{"formula": "Rh7Pt", "sg": "Immm", "xc": "PBEsol+DMFT", "electronic heat capacity coefficient γ [mJ/(mol K²)]": 31.408}
{"formula": "Pd5Ni", "sg": "C2/m", "xc": "PBEsol+DMFT", "electronic heat capacity coefficient γ [mJ/(mol K²)]": 39.576}
{"formula": "VRh₈", "case": "film with its surfaces parallel to the (100) planes, about 8 Å thick ({110} on the underlying cubic axes)", "xc": "PBEsol+DMFT", "electronic heat capacity coefficient γ [mJ/(mol K²)]": 24.021}
{"formula": "tetragonal ZrV₂N", "sg": "P4/nmm, no. 129", "xc": "PBEsol+DMFT", "electronic heat capacity coefficient γ [mJ/(mol K²)]": 10.912}
{"formula": "cubic Co₆BPb₂", "sg": "Fm-3m, no. 225", "xc": "PBEsol+DMFT", "electronic heat capacity coefficient γ [mJ/(mol K²)]": 78.948}
{"formula": "cubic niobium (Nb)", "sg": "Im-3m, no. 229", "case": "-3% uniaxial strain along [001]", "measured": "unstrained Nb (bcc, Im-3m): Sommerfeld coefficient = 7.79 mJ/(mol K²)", "xc": "PBEsol+DMFT", "electronic heat capacity coefficient γ [mJ/(mol K²)]": 4.086}
{"formula": "monoclinic Ta₂W₃CrN₆", "sg": "C2/m, no. 12", "xc": "PBEsol+DMFT", "electronic heat capacity coefficient γ [mJ/(mol K²)]": 13.97}
{"formula": "tetragonal ZrNiGe", "sg": "P4/nmm, no. 129", "xc": "PBEsol+DMFT", "electronic heat capacity coefficient γ [mJ/(mol K²)]": 5.007}
{"formula": "hexagonal iron germanide (FeGe)", "measured": "FeGe (P213): Sommerfeld coefficient = 10.6 mJ/(mol K²) (at low temperatures, from the heat capacity, on single crystals)", "xc": "PBEsol+DMFT", "electronic heat capacity coefficient γ [mJ/(mol K²)]": 52.00}
{"formula": "La4NiPt3Si4", "sg": "C2", "xc": "PBEsol+DMFT", "electronic heat capacity coefficient γ [mJ/(mol K²)]": 20.40}
{"formula": "orthorhombic Ru₃Co₅", "sg": "Pmm2, no. 25", "xc": "PBEsol+DMFT", "electronic heat capacity coefficient γ [mJ/(mol K²)]": 78.096}
{"formula": "orthorhombic MoAl", "sg": "Pmma, no. 51", "xc": "PBEsol+DMFT", "electronic heat capacity coefficient γ [mJ/(mol K²)]": 2.920}